{"compound": "Li3In2", "space_group": "R-3m", "method": "DFT-PBEsol", "e-ph resistivity at 300 K (I ∥ ab) [μΩ-cm]": 10.11, "phonon-limited electrical resistivity ρc at 300 K [μΩ-cm]": 15.70, "electron-phonon coupling constant λ": 0.315, "electronic mean free path at T = 300 K [nm]": 14.86}
{"compound": "AlB2-type magnesium diboride", "method": "DFT-r2SCAN", "e-ph resistivity at 300 K (I ∥ ab) [μΩ-cm]": 6.655, "phonon-limited electrical resistivity ρc at 300 K [μΩ-cm]": 6.377, "electron-phonon coupling constant λ": 0.684, "electronic mean free path at T = 300 K [nm]": 18.38, "experimental value": "resistivity = 14.4 μΩ cm (polycrystal, 300 K, fully dense, minor MgO, four-probe), resistivity = 9.6 μΩ cm (polycrystal, 300 K), electron–phonon coupling constant = 0.89 (polycrystal, 87.7% dense, by McMillan's formula, McMillan formula with Tc = 39 K)"}
{"compound": "L10 PtZn", "method": "DFT-PBEsol", "e-ph resistivity at 300 K (I ∥ ab) [μΩ-cm]": 3.640, "phonon-limited electrical resistivity ρc at 300 K [μΩ-cm]": 2.421, "electron-phonon coupling constant λ": 0.151, "electronic mean free path at T = 300 K [nm]": 36.51}
{"compound": "elemental barium", "space_group": "Im-3m", "system": "-1.2% [111] uniaxial strain", "method": "DFT-r2SCAN", "e-ph resistivity at 300 K (I ∥ ab) [μΩ-cm]": 24.27, "phonon-limited electrical resistivity ρc at 300 K [μΩ-cm]": 25.42, "electron-phonon coupling constant λ": 0.220, "electronic mean free path at T = 300 K [nm]": 13.76, "experimental value": "unstrained Ba (bcc, Im-3m): resistivity = 36 μΩ cm (273 K), resistivity = 35.9 μΩ cm (293 K)"}
{"compound": "CaCuO2", "space_group": "P4/mmm", "method": "DFT-PBEsol", "e-ph resistivity at 300 K (I ∥ ab) [μΩ-cm]": 4.269, "phonon-limited electrical resistivity ρc at 300 K [μΩ-cm]": 236.8, "electron-phonon coupling constant λ": 0.110, "electronic mean free path at T = 300 K [nm]": 30.61}
{"compound": "3R-calcium disilicide", "space_group": "R-3m", "method": "DFT-r2SCAN", "remark": "doubtful", "e-ph resistivity at 300 K (I ∥ ab) [μΩ-cm]": 50.04, "phonon-limited electrical resistivity ρc at 300 K [μΩ-cm]": 33.19, "electron-phonon coupling constant λ": 0.157, "electronic mean free path at T = 300 K [nm]": 15.20, "experimental value": "resistivity = 33.2 μΩ cm (3-layer polytype, polycrystal, 273 K)"}
{"compound": "hexagonal close-packed yttrium", "method": "DFT-PBEsol", "remark": "doubtful", "e-ph resistivity at 300 K (I ∥ ab) [μΩ-cm]": 70.69, "phonon-limited electrical resistivity ρc at 300 K [μΩ-cm]": 32.57, "electron-phonon coupling constant λ": 0.667, "electronic mean free path at T = 300 K [nm]": 2.169, "experimental value": "resistivity = 72.5 μΩ cm (in the basal plane, 295 K, handbook value), resistivity = 35 μΩ cm (α, hcp, along c, 298 K), electron–phonon coupling constant = 0.3 (α)"}
{"compound": "ordered Zr0.5Ti0.5N", "space_group": "P4/mmm", "system": "1/1 superlattice", "method": "DFT-r2SCAN", "e-ph resistivity at 300 K (I ∥ ab) [μΩ-cm]": 28.25, "phonon-limited electrical resistivity ρc at 300 K [μΩ-cm]": 22.41, "electron-phonon coupling constant λ": 1.092, "electronic mean free path at T = 300 K [nm]": 2.685}
{"compound": "Ni2Ga3", "space_group": "P-3m1", "method": "DFT-PBEsol", "e-ph resistivity at 300 K (I ∥ ab) [μΩ-cm]": 6.363, "phonon-limited electrical resistivity ρc at 300 K [μΩ-cm]": 9.230, "electron-phonon coupling constant λ": 0.177, "electronic mean free path at T = 300 K [nm]": 19.47}
{"compound": "TaW", "space_group": "P4/nmm", "method": "DFT-PBEsol", "e-ph resistivity at 300 K (I ∥ ab) [μΩ-cm]": 4.945, "phonon-limited electrical resistivity ρc at 300 K [μΩ-cm]": 5.527, "electron-phonon coupling constant λ": 0.278, "electronic mean free path at T = 300 K [nm]": 14.89}
{"compound": "Ta2Be", "space_group": "I4/mcm", "method": "DFT-PBEsol", "e-ph resistivity at 300 K (I ∥ ab) [μΩ-cm]": 43.92, "phonon-limited electrical resistivity ρc at 300 K [μΩ-cm]": 26.70, "electron-phonon coupling constant λ": 0.639, "electronic mean free path at T = 300 K [nm]": 3.570}
{"compound": "NaAlGe", "space_group": "P4/nmm", "method": "DFT-PBEsol", "remark": "doubtful", "e-ph resistivity at 300 K (I ∥ ab) [μΩ-cm]": 82.75, "phonon-limited electrical resistivity ρc at 300 K [μΩ-cm]": 2058, "electron-phonon coupling constant λ": 0.349, "electronic mean free path at T = 300 K [nm]": 6.248, "experimental value": "resistivity = 300 μΩ cm (anti-PbFCl type, tetragonal, single crystal, in the basal plane, 300 K, four-terminal resistivity)"}
{"compound": "hcp scandium", "method": "DFT-r2SCAN", "e-ph resistivity at 300 K (I ∥ ab) [μΩ-cm]": 84.05, "phonon-limited electrical resistivity ρc at 300 K [μΩ-cm]": 34.82, "electron-phonon coupling constant λ": 0.630, "electronic mean free path at T = 300 K [nm]": 1.883, "experimental value": "resistivity = 64.2 μΩ cm (α, hcp (A3), in the basal plane, 298 K), resistivity = 30 μΩ cm (hcp, along c, 298 K)"}
{"compound": "IrRhAl2", "space_group": "P4/mmm", "system": "1/1 superlattice", "method": "DFT-r2SCAN", "e-ph resistivity at 300 K (I ∥ ab) [μΩ-cm]": 5.434, "phonon-limited electrical resistivity ρc at 300 K [μΩ-cm]": 5.739, "electron-phonon coupling constant λ": 0.165, "electronic mean free path at T = 300 K [nm]": 59.88}
{"compound": "NaCl-type scandium monoarsenide", "system": "under biaxial strain of +1% in the (001) plane", "method": "DFT-PBEsol", "e-ph resistivity at 300 K (I ∥ ab) [μΩ-cm]": 15.60, "phonon-limited electrical resistivity ρc at 300 K [μΩ-cm]": 14.38, "electron-phonon coupling constant λ": 0.120, "electronic mean free path at T = 300 K [nm]": 26.64, "experimental value": "unstrained ScAs (Fm-3m): resistivity = 219 μΩ cm (powder, 300 K, four-lead)"}
{"compound": "LaIrSi3", "space_group": "I4mm", "system": "+2% biaxial strain in the (001) plane", "method": "DFT-PBEsol", "e-ph resistivity at 300 K (I ∥ ab) [μΩ-cm]": 29.07, "phonon-limited electrical resistivity ρc at 300 K [μΩ-cm]": 26.31, "electron-phonon coupling constant λ": 0.415, "electronic mean free path at T = 300 K [nm]": 7.223, "experimental value": "unstrained LaIrSi3 (BaNiSn3-type tetragonal, I4mm): electron–phonon coupling constant = 0.41 (ceramic, by McMillan's formula, McMillan inversion of heat capacity data)"}